crystal & space group & case & theory & remark & result & measured \\
\hline
CdB$_{2}$O$_{4}$ & P6$_{3}$ & - & r2SCAN+U, scaled to measurement & - & energy of Mn²⁺'s emission from r2SCAN+U 2.25 eV & - \\
YCuGa2 & Cmcm & - & r²SCAN & - & mean Bader basin volume (Y) 15.5 Å³; mean Bader basin volume (Cu) 16.6 Å³; mean Bader basin volume (Ga) 19.1 Å³ & - \\
melt-quenched amorphous O-Sn (33.3 at.% Sn, balance O) & - & $\mathrm{N_{O}}$ defect & HSE & this method missed its lab check; a learned potential made the glass; only 2 of 6 sites gave a value & standard deviation over sites of the vertical level above valence band (charge 0 to +1) 0.21 eV & - \\
VPd3 & Pm-3m & +4.5% uniaxial strain along [001], other dimensions held & r2SCAN+SOC & doubtful: the cells may be in different spin or electronic states, so their differences needn't come from the stated change & net magnetic moment 0.37 μB/atom & - \\
Mg2Ir5SiB2 & P4/mbm & - & r²SCAN & - & shear modulus 126 GPa; Young's modulus 326 GPa & - \\
TaSe$_{2}$/single-layer h-BN junction & - & - & r2SCAN+rVV10 with HSE06 band edges & - & electron barrier 4.425 eV; hole barrier 1.196 eV & - \\
NiSc$_{2}$As$_{2}$ & P6$_{3}$mc & - & r²SCAN & - & field gradient Vzz (Ni) 0.41 ×10²¹ V/m²; field gradient's asymmetry (Ni) 0.00; quadrupole coupling size (Ni) 1.62 MHz; highest NQR line (Ni) 0.812 MHz & - \\
Rh$_{4}$YGe$_{6}$ & I$\bar{4}$2m & - & r²SCAN & - & net magnetic moment 0.00 μB/atom & - \\
C$_{10}$H$_{20}$N$_{6}$NiO$_{8}$S$_{2}$ & P$\bar{1}$ & at 1 GPa & DSH & - & computed smallest direct gap 7.106 eV & - \\
alpha-MoB & - & - & GGA-PBEsol & - & bulk modulus 330 GPa & bulk modulus = 311 GPa (powder, angle-dispersive X-ray diffraction in a diamond anvil cell) \\
SnGe$_{2}$STe$_{2}$ & P3m1 & at 2 GPa & HSE & - & computed band gap 0.70 eV & - \\
ordered Ti$_{3}$Mo$_{0.5}$W$_{0.5}$Co$_{2}$ & I4/mmm, no. 139 & - & PET-OMat-S (machine-learned potential) & - & lowest optical phonon at the zone centre (negative if imaginary) 94.17 cm⁻¹ & - \\